- C<sub>24</sub>H<sub>28</sub>B<sub>2</sub>N<sub>4</sub>Ni (space group P-1): r2SCAN+rVV10 E<sub>hull</sub> 212 meV per atom, atomization energy per atom 4.92 eV/atom, density ρ 1.42 g/cm3
- CrMnCo2 (space group P4/mmm): r2SCAN + SOC Cr orbital magnetic moment (spin quantization axis along c) -0.016 μB, Co orbital magnetic moment (spin quantization axis along c) 0.068 μB, m<sub>orb</sub>(Cr) for M ∥ a -0.006 μB, m<sub>orb</sub>(Co) for M ∥ a 0.064 μB
- Nb<sub>4</sub>B<sub>2</sub>SnSe (space group P-6m2), constrained to the Nb<sub>4</sub>B<sub>2</sub>SnS lattice: DFT (r2SCAN) theoretical band gap E<sub>g</sub> 0.00 eV
- Cr<sub>2</sub>Rh<sub>5</sub>, (001) slab, t<sub>film</sub> ≈ 10 Å, surface ∥ parent {11-23}_hex, Ir replacing the outermost Rh: N12 E<sub>vac</sub> − E<sub>F</sub> 4.37 eV
- Cu4I2BrCl (space group I-42m): DFT (r2SCAN) m<sub>n</sub>* parallel to the (001) plane 0.24 m_e, electron mass parallel to the c-axis 0.22 m_e
- Mn<sub>4</sub>Co<sub>3</sub>Pd (space group P4/mmm): DFT-PBEsol lowest Γ-point phonon frequency excluding acoustic modes (imaginary reported as negative) 96.49 cm⁻¹
- potassium europium double molybdate (space group P-1), T = 600 K: DFT (r2SCAN) ω at 50% κ<sub>ph</sub> accumulation 48 cm⁻¹, ω at 90% κ<sub>ph</sub> accumulation 408 cm⁻¹
- C<sub>12</sub>H<sub>12</sub>CdN<sub>12</sub> (space group P-1): r2SCAN+rVV10 hole DOS effective mass 13 m_e, effective density of states in the valence band at 300 K 1.2e+21 cm⁻³, energy separation between the two highest valence bands 0.02 eV
- AgTiF6 (space group C2/m): r2SCAN+rVV10 mean Ag spin magnetic moment including the spin polarization it induces 1 μB
- Hf<sub>4</sub>Ni<sub>2</sub>Ga<sub>5</sub> (space group P2/m): DFT (r2SCAN) formation energy -0.51 eV/atom
- CaC2-type barium carbide: hybrid DFT (HSE06) theoretical direct gap E<sub>g</sub>^dir 3.47 eV, theoretical band gap including spin-orbit coupling 2.87 eV
- Rh<sub>4</sub>Pt<sub>2</sub>In<sub>2</sub>B (space group I4/mmm): DFT (r2SCAN) (remark: metallic, and in good metals electrons carry most of the heat) B/G 2.77, P-wave velocity V<sub>P</sub> 4.95 km/s, transverse speed of sound 2.44 km/s, average speed of sound 2.74 km/s, Debye temp. 334 K, κ<sub>min</sub> 0.92 W/m·K
- Ge2BiSbSe5 (space group Cm): DFT (r2SCAN) (remark: without LO-TO splitting) highest Γ-point phonon frequency 209 cm⁻¹
- iridium diselenide (space group Pnma): hybrid DFT (HSE06) theoretical direct gap E<sub>g</sub>^dir 1.01 eV
- tetragonal HfTiCo2Ir2Zn2 (space group P-4m2): DFT (r2SCAN) modulus of rigidity 69.3 GPa, modulus of elasticity in tension 185 GPa, lateral contraction ratio ν 0.33, density ρ 12.8 g/cm3, bulk modulus 185 GPa, A^U 1.8
- rhombohedral AgInO<sub>2</sub> (01-12) with a hexagonal BaAgSb (10-10) overlayer: r2SCAN+rVV10 with HSE06 band edges valence band offset E<sub>v</sub>(film) − E<sub>v</sub>(substrate) 2.25 eV, conduction band offset E<sub>c</sub>(film) − E<sub>c</sub>(substrate) 0.984 eV
- CaGa<sub>2</sub>P<sub>2</sub> (space group P6<sub>3</sub>/mmc): HSE06 + SOC ratio of electrical conductivity to relaxation time at 600 K without doping 0.0049 ×10¹⁸ per Ω m s, ratio of electrical conductivity to relaxation time at 900 K without doping 0.10 ×10¹⁸ per Ω m s
- GaAl<sub>3</sub>N<sub>2</sub>Sb<sub>2</sub> (space group Cmm2): DFT-PBEsol lowest Γ-point phonon frequency excluding acoustic modes (imaginary reported as negative) -86.78 cm⁻¹
- C<sub>10</sub>H<sub>22</sub>Br<sub>2</sub>N<sub>4</sub>O<sub>2</sub> (space group P-1): r2SCAN+rVV10 average QTAIM charge of C 0.48 e, average QTAIM charge of H 0.19 e, average QTAIM charge of O -1.27 e, average QTAIM charge of N -1.22 e, average QTAIM charge of Br -0.75 e
- Hf<sub>3</sub>Ir<sub>2</sub>Au<sub>3</sub> (space group P-62m): DFT (r2SCAN) absorptive part of the interband relative permittivity at 0.5 eV 79, absorptive part of the interband relative permittivity at 0.75 eV 54, absorptive part of the interband relative permittivity at 1 eV 38, absorptive part of the interband relative permittivity at 1.25 eV 36, absorptive part of the interband relative permittivity at 1.5 eV 26, absorptive part of the interband relative permittivity at 2 eV 17
- Y<sub>4</sub>RuZn (space group C2/c): DFT (r2SCAN) per-atom electron population of the occupied Y(4d) states 2.1, centre of gravity of the occupied Y 4d states with respect to the Fermi energy -1.54 eV, per-atom electron population of the occupied Ru(4d) states 7.5, centre of gravity of the occupied Ru 4d states with respect to the Fermi energy -2.28 eV, per-atom electron population of the occupied Zn(3d) states 9.9, centre of gravity of the occupied Zn 3d states with respect to the Fermi energy -7.18 eV
- chalcopyrite silver indium selenide: HISS atomic volume 27.9 Å³/atom; vs experiment: volume 27.00 Å³/atom (diffraction)
- Co2Pt (space group I41/amd), (001) surface, 11.0 Å film: DFT-PBEsol net magnetization 1.36 μB/atom
- ThSe3 (space group P21/m), electrons: r2SCAN + SOC maximum power factor divided by relaxation time at 300 K 20 ×10¹⁰ W/(m K² s), maximum power factor divided by relaxation time at 600 K 48 ×10¹⁰ W/(m K² s), maximum power factor divided by relaxation time at 900 K 83 ×10¹⁰ W/(m K² s)